## In3Ga3AsP5 (Pm)
r2SCAN+D3(BJ) results
calculated direct gap Eg,dir: 1.376 eV

## orthorhombic cesium gold chloride Cs2AuCl (Cmcm, orthorhombic), +2.4% biaxial strain in the (001) plane
DD-r2SCANH results
calculated direct gap Eg,dir: 1.711 eV

## monoclinic BiBrS (P21/m, monoclinic), two-dimensional crystal, 3 layers
HISS results
calculated direct gap Eg,dir: 2.927 eV
orientationally averaged effective hole mass (harmonic average): 1.214 m_0
lab value: BiBrS (Pnma): smallest direct gap 2.03 eV (film, photothermal deflection spectroscopy)

## cubic AsBr3Ca3 (Pm-3m, cubic)
PBEsol results
calculated direct gap Eg,dir: 1.498 eV

## orthorhombic Pb2SSe2Sn (Imm2, orthorhombic), (100) slab, 4.2 Å film
N12 results
calculated direct gap Eg,dir: 1.643 eV

## rhombohedral ordered In0.8Ga0.2N (R3m, rhombohedral)
HISS results
calculated direct gap Eg,dir: 1.404 eV
lab value: In0.8Ga0.2N (alloy, P63mc): band gap 0.98 eV (film, 10 K, photoluminescence)

## monoclinic C18H14N2S4 (P21/c, monoclinic), +0.5% biaxial strain in the (100) plane
HSE06+D3(BJ) results
calculated direct gap Eg,dir: 3.168 eV
elastic strain energy: 0.001 meV per atom
average in-plane stress (σxx + σyy)/2 (tensile > 0): 0.111 GPa

## phenacite-type Ge3N4, -2% biaxial strain in the (10-10) plane
evGW0@r2SCAN results
calculated direct gap Eg,dir: 4.408 eV

## monoclinic silver lead oxide Ag2PbO2 (C2/c, monoclinic), +2.4% biaxial strain in the (010) plane
DD-PBE0 results
calculated direct gap Eg,dir: 2.549 eV

## cubic lithium tantalum osmium germanide LiTaOsGe (F-43m, cubic)
LDA results
calculated direct gap Eg,dir: 1.658 eV

## trigonal FGaLi2O2 (P-3m1, trigonal), on the lattice of Li2AlO2F
DSH results
calculated direct gap Eg,dir: 9.133 eV

## Ga5P3Sb2 (R3m)
HSE06 results
calculated direct gap Eg,dir: 0.398 eV